Calculated properties

Compound, Space group, Case, measured, Method, Remark, Result
RbZnVO4, P31c, -, -, G₀W₀@r2SCAN, -, least direct gap by G0W0 from r2SCAN 6.36 eV; excess of the least direct gap over the band gap by G0W0 from r2SCAN 0.00 eV
I2Zr, "R3m, No. 160", -, I2Zr (P21/m): volume 31.61 Å³/atom (diffraction), vdW-DF3-opt2, -, volume 30.2 Å³ per atom
ThCuZnGe2, I-4m2, -, -, r2SCAN, -, density 9.13 g/cm³; energy above competing phases 58 meV/atom; cohesive energy 4.24 eV/atom; states at Fermi level 0.46 per eV per atom
O2Pt, "C2/m, No. 12", temperature: 300, -, Boltzmann equation in r2SCAN, -, mean lattice thermal conductivity in r2SCAN at 300 K 100.2 W/(m K)
Al2GaP3, "I-4m2, No. 119", (100) in-plane biaxial strain of -1%, -, PBEsol, -, static dielectric constant 11.1
rock-salt BrNa, "Fm-3m, No. 225", (110) in-plane biaxial strain of -1%, unstrained BrNa (Fm-3m): band gap 7.7 eV (single crystal), GW (G₀W₀@PBE), -, calculated band gap 6.62 eV
BNa2O3Rb, "Pmmn, No. 59", -, -, r2SCAN, -, density 3.32 g/cm³; energy above competing phases -31 meV/atom; cohesive energy 4.66 eV/atom
24R-CSi, -, (0001) in-plane biaxial strain of -1.2%, -, MEAM (force field), -, "energy relative to the unstrained cell 5.137 meV/atom; mean in-plane stress, positive in tension -6.683 GPa"
Al2Co2Ti, "I4/mmm, No. 139", -, -, EAM (force field), without LO-TO splitting, highest zone-center phonon frequency 297 cm⁻¹
BiPbPo, "P4/nmm, No. 129", -, -, r2SCAN, -, calculated band gap 0.00 eV
CdO4S, "I-4, No. 82", -, -, r2SCAN, -, calculated least direct gap 4.81 eV
AgK2Sb, "Cmcm, No. 63", -, -, r2SCAN+rVV10, -, formation energy -0.48 eV per atom
In3W, "Fm-3m, No. 225", -, -, rSCAN, doubtful: it includes the strain energy of another functional's geometry, energy of mixing from W and In in the Im-3m structure 902.0 meV/atom
InLaTe2, "R-3m, No. 166", -, -, derived from perturbation theory for the dielectric response (r2SCAN), -, largest principal refractive index 3.22; mean Born charge of In 2.48 e
CsNbSe3, "Cmc2_1, No. 36", -, -, r2SCAN+rVV10, -, density 5.08 g/cm³; energy above competing phases -12 meV/atom; cohesive energy 4.30 eV/atom
As2Ru2Yb, "I4/mmm, No. 139", -, -, r2SCAN, -, density 9.89 g/cm³; cohesive energy 4.83 eV/atom; states at Fermi level 0.449 per eV per atom